First-principles data

formula; symmetry; case; observed; functional; formation enthalpy [eV per atom]
orthorhombic Zn₂Sr; Imma; -; -; DFT-r2SCAN; -0.2
Zr2PCl2; R-3m; -; -; DFT (LDA); -1.8
RbNaGe2I6; P1; -; -; DFT-r2SCAN; -0.8
Na2AuP; Cmcm; -; -; r2SCAN+rVV10; -0.5
trigonal VMoC₂; P3̄m1; -; -; DFT-PBEsol; -0.1
orthorhombic Sn₂Na₇H; Cmcm; -; -; DFT-r2SCAN; -0.2
tetragonal FeRbCl₄; I4₁/a; -; -; r2SCAN+U; -1.5
rock-salt HfC; Fm3̄m; -; formation enthalpy = -1.192 eV/atom (298 K); PET-MAD-S 1.6 (machine-learned potential); -1.1
SmPd2O4; I41/a; -; -; DFT-PBE; -1.6
rhombohedral BiSiTe₃; R3̄; -; -; r2SCAN+rVV10; -0.2
orthorhombic PbAg₂SiS₄; Ama2; -; -; DFT-r2SCAN; -0.5
orthorhombic RhY₃; Pnma; -; -; DFT-PBE; -0.5
Ta2AsP; Pc; -; -; DFT-PBEsol; -0.8
AcBiTe; Pnma; -; -; DFT-r2SCAN; -1.4
orthorhombic VOBr₂; Imm2; -; -; r2SCAN+U; -1.5
hexagonal SnRbCl₃; P6₃mc; nonmagnetic calculation; -; DFT-r2SCAN; -1.6
monoclinic CdAg₂Se₂; P2₁; -; -; r2SCAN+rVV10; -0.3
orthorhombic Ir₂Se₂BrCl; Pmm2; -; -; r2SCAN+rVV10; -0.4
tetragonal CuCaS₂; P4/mmm; -; -; revPBE; -0.9
trigonal Mg₂CaP₂; P3̄m1; -; -; DFT-r2SCAN; -1.1
Hf2TiN3; P-3m1; -; -; DFT-r2SCAN; -1.9
ScZrGe; Pnma; -; -; DFT-r2SCAN; -0.8
cubic PtV₇; Im3̄m; -; -; DFT-r2SCAN; -0.2
tetragonal NiRuSi₄; P4/mmm; -; -; DFT-PBE; -0.3
orthorhombic Th₂NaAs₃; Immm; -; -; r2SCAN+rVV10; -1.3
monoclinic LaPSeS₃; P2₁/c; -; -; r2SCAN+rVV10; -1.2
orthorhombic NbCoLiO₄; Imma; -; -; r2SCAN+U; -2.3
trigonal MgGeN₂; P3m1; -; -; WC; -0.4
chalcopyrite CuTlS₂; -; -; formation enthalpy = -93.59 kJ/mol (298 K, EMF with Cu4RbCl3I2 solid electrolyte); DFT-PBE; -0.2
rhombohedral MgGeO₂; R3̄m; -; -; DFT-PBEsol; -1.7
orthorhombic MgCuRb₂F₆; Pmmm; -; -; DFT-r2SCAN; -2.9
rhombohedral Rb₂N₃Br; R3̄m; -; -; DFT-r2SCAN; -0.8